{"compound": "ScPbTlCl6", "space_group": "No. 163", "method": "r2SCAN shifted to the HSE06 gap+SOC", "RI at 589 nm (polarization ⊥ c)": 1.99, "c-axis refractive index at 589 nm": 1.91}
{"compound": "MnP-type PdSi", "space_group": "No. 62", "method": "r2SCAN+rVV10+SOC", "volume per atom [Å³ per atom]": 14.6, "experiment": "volume = 14.51 Å³/atom (diffraction)"}
{"compound": "Zr5Si3 on 6H-SiC(000-1)", "method": "r2SCAN with HSE06 band edges", "remark": "this method failed its lab check", "Ec − EF at the interface [eV]": 0.78, "EF − Ev at the interface [eV]": 2.12}
{"compound": "C16H10Cu3N7S3", "space_group": "No. 1", "method": "r2SCAN+rVV10", "shortest Cu–N bond length [angstrom]": 1.87}